| compound | space group | case | theory | remark | result | experiment |
|---|---|---|---|---|---|---|
| BiLa₂O₂ | I4/mmm | - | GGA-PBEsol | - | lattice constant a 4.032 Å; lattice constant c 14.07 Å; density 7.532 g/cm³; mean distance to the nearest neighbour 2.614 Å | a = 4.084 Å (powder) |
| Cu₃POSe₃ | Cm | - | r2SCAN + spin-orbit coupling | The undoped crystal's own electrons and holes change the coefficient by 10 μV/K or more up to 10¹⁸ per cm³ at 600 K and up to 10¹⁹ at 900 K, and the second set's often at heavier doping and lower temperature too. Those values, of which some even have their sign reversed, hang on the gap, and on giving electrons and holes the same relaxation time. r2SCAN usually makes a gap too narrow. HSE06 gives these bands a gap of 1.28 eV | undoped Seebeck coefficient with scattering by density of states (300 K) -742 μV/K; undoped Seebeck coefficient with scattering by density of states (600 K) -389 μV/K; undoped Seebeck coefficient with scattering by density of states (900 K) -252 μV/K | - |
| Y2Ag2ZnHgGa4 | C222 | - | GGA-PBEsol | - | lowest optical phonon at the zone centre (negative if imaginary) 42.06 cm⁻¹ | - |
| FeNb2O6 | Pbcn | - | r2SCAN+U | - | mean spins with what they induce (Fe) 4 μB | - |
| ScPdAs | F-43m | - | vdW-DF-cx | - | lowest optical phonon at the zone centre (negative if imaginary) 189.9 cm⁻¹ | - |
| perovskite thallium manganese fluoride | - | +1% axial strain in the [001] direction | PBEsol+DMFT | - | largest lasting moment of a d shell in the paramagnet 4.904 μB; largest instantaneous moment of a d shell 4.913 μB | - |
| ZnK₂Cs₂As₂ | R-3m | same cell size and shape as Cs₂K₂ZnSb₂ | GGA-PBEsol | - | lowest optical phonon at the zone centre (negative if imaginary) 32.95 cm⁻¹ | - |
| Ga₁₆La₈O₃₅Se | Cm | - | r2SCANh | - | calculated least direct gap 3.43 eV; calculated band gap with spin-orbit coupling 3.41 eV; density 5.80 g/cm³; energy above competing phases 110 meV/atom | - |
| CuTeF₆ | C2/c | - | r²SCAN | - | magnetic moment 0.0 μB/atom | - |
| YSc2Al3 | P4/mmm | - | r²SCAN | - | reflectance (450 nm) 54 %; reflectance (550 nm) 61 %; reflectance (633 nm) 60 %; reflectance (650 nm) 61 % | - |
| MnTeMoO₆ | - | S incorporated on the O sublattice (S_O) (3-fold site) in a sheet, on 1 of 24 sublattice sites | HSE03 | not the ground state; doubtful | electron affinity 4.7 eV | - |
| SnBaS₃ | Pnma | Ba antisite on the Sn site (Ba_Sn) | r2SCAN+rVV10 with HSE06 band edges | further charges may be stable | emission width at 300 K (hole capture at charge -2) 0.31 eV | - |
| NH₄Sb₄F₁₃ | I-4 | - | r²SCAN | - | distance to the next valence band 0.17 eV | - |
| Sr3Cu6P5 | Pmmn | - | r²SCAN | - | mean Bader basin volume (Sr) 17.2 Å³; mean Bader basin volume (Cu) 13.4 Å³; mean Bader basin volume (P) 22.0 Å³ | - |
| Ga₄Zn₃AgY₂ | P-4m2 | - | r²SCAN | - | elastic constant (C11) 135 GPa; elastic constant (C12) 48.4 GPa; elastic constant (C13) 72.5 GPa; elastic constant (C33) 136 GPa; elastic constant (C44) 47.7 GPa; elastic constant (C66) 45.7 GPa | - |
| SnVY | P4/nmm | - | r²SCAN | - | field gradient Vzz (Y) -1.55 ×10²¹ V/m²; field gradient's asymmetry (Y) 0.00; field gradient Vzz (V) -1.70 ×10²¹ V/m²; field gradient's asymmetry (V) 0.00; quadrupole coupling size (V) 2.13 MHz; highest NQR line (V) 0.457 MHz | - |